{"compound": "VHCl4", "space_group": "C2/c", "method": "r2SCAN+U+rVV10", "electron effective mass parallel to the layers [m_0]": 9.0, "density-of-states mass of conduction electrons [m_0]": 10, "electron effective density of states (Nc) at 300 K [per cm³]": 7.9e+20, "separation between the lowest conduction band and the next one of the same spin [eV]": 0.00, "E_CBM(opposite spin) − E_CBM [eV]": 1.23, "hole mass [m_0]": 3.7}
{"compound": "Sc2GeO4", "space_group": "Fd-3m", "system": "at 4 GPa", "method": "GGA-PBEsol", "V/N [Å3/atom]": 13}
{"compound": "TiHfS2Se2", "space_group": "P2/m", "system": "Al replacing Ti (Al_{Ti}), site fraction 1/4", "method": "DFT-LDA", "electronic density of states near the Fermi level (within about 0.4 eV) [states/eV per atom]": 0.223}
{"compound": "Ir4VMg3", "space_group": "P4/mmm", "system": "iridium-193 Mössbauer spectra", "method": "r²SCAN", "Ir Mössbauer shift δ (w.r.t. Ir metal) [mm/s]": 0.25}
{"compound": "Pt2RhGe3", "space_group": "R-3c", "method": "r²SCAN", "interband part of Im ε(ω) at a photon energy of 0.5 eV": 24, "interband part of Im ε(ω) at a photon energy of 0.75 eV": 14, "interband part of Im ε(ω) at a photon energy of 1 eV": 12, "interband part of Im ε(ω) at a photon energy of 1.25 eV": 16, "interband part of Im ε(ω) at a photon energy of 1.5 eV": 24, "interband part of Im ε(ω) at a photon energy of 2 eV": 13}
{"compound": "C20H32CdN4O6S2", "space_group": "P-1", "system": "(01-1)-oriented surface, terminated by H (out of C2O2NH2), with H, 2 H (out of NH2), C2H (out of C3H3), CH2 (out of C3H3), N (out of NH2), 3 H, H, H, C2O2NH (out of C2O2NH2) and C2OH2 beneath, from the bulk band edges", "method": "HSE", "surface IP [eV]": 5.9}
{"compound": "MgMoO4·H2O", "space_group": "P-1", "system": "interstitial Mg, in the growth that favours it most", "method": "r2SCAN with HSE06 band edges", "remark": "further charges may be stable", "defect formation energy at the valence band maximum (q = +2) [eV]": -4.10, "defect formation energy at the valence band maximum (q = +1) [eV]": -0.06, "defect formation energy at the valence band maximum (q = 0) [eV]": 4.69}
{"compound": "monoclinic As2Te3", "system": "+1% [001] uniaxial strain", "experimental value": "unstrained As2Te3 (C2/m): volume = 28.25 Å³/atom (diffraction)", "method": "rev-vdW-DF2", "V/N [Å3/atom]": 29}
{"compound": "PdP2", "space_group": "C2/c", "system": "(001)-oriented surface, terminated by a half layer of Pd, with P beneath, from the bulk band edges", "method": "HSE", "surface IP [eV]": 5.5}
{"compound": "InTi2N", "space_group": "R3m", "method": "PET-OMAD-S (machine-learned potential)", "V/N [Å3/atom]": 14}
{"compound": "La4SrON4", "space_group": "I4/m", "method": "r2SCAN + spin-orbit coupling", "remark": "The undoped crystal's own electrons and holes change the coefficient by 10 μV/K or more up to 10¹⁸ per cm³ at 600 K and up to 10¹⁹ at 900 K, and the second set's often at heavier doping and lower temperature too. Those values, of which some even have their sign reversed, hang on the gap, and on giving electrons and holes the same relaxation time. r2SCAN usually makes a gap too narrow. HSE06 gives these bands a gap of 1.31 eV", "σ/τ (undoped, 600 K) [×10¹⁸ per Ω m s]": 0.0096, "σ/τ (undoped, 900 K) [×10¹⁸ per Ω m s]": 0.20}
{"compound": "Pt2InTe3", "space_group": "P-3m1", "method": "mBEEF", "calculated band gap [eV]": 0.0}
{"compound": "Pm-3m SrMnO3(100) on I4/mmm SrO2(001)", "method": "r2SCAN+rVV10", "work of separation per unit area [J m⁻²]": 1.28, "closest atomic contact across the interface [angstrom]": 2.24, "interface dipole [eV]": 0.896}
{"compound": "Cs2AlGaS4", "space_group": "C2", "method": "HSE06+BSE", "Eb^exc of the direct-exciton ground state [eV]": 0.912, "BSE refractive index at 589 nm": 2.055}
{"compound": "U3PaRb4S8", "space_group": "R-3m", "method": "r2SCAN+rVV10", "atomisation energy per atom [eV/atom]": 5.05, "density [g cm⁻³]": 5.77, "spin-orbit-corrected formation energy per atom [eV/atom]": -1.731}
{"compound": "GaLiTeS", "space_group": "Pna21", "system": "temperature: 600, bands: hse06, carriers: electrons, doping: 19", "method": "AMSET without the carriers' screening of phonons (r2SCAN's bands fitted to HSE06's, with spin-orbit coupling)", "AMSET-calculated electron mobility μe at 600 K [cm²/Vs]": 6, "second-best-axis μn at 600 K computed with AMSET [cm²/Vs]": 5, "fraction of electron scattering due to polar phonons in the pure crystal at 600 K [%]": 86, "polar optical phonon scattering rate of electrons in the pure crystal at 600 K [per ps]": 251.7, "electron drift mobility μ computed using AMSET at a carrier density of 10¹⁹ cm⁻³ and 600 K [cm²/Vs]": 5, "electrical conductivity σ calculated with AMSET for 10¹⁹ cm⁻³ electron doping at 600 K [S/cm]": 8}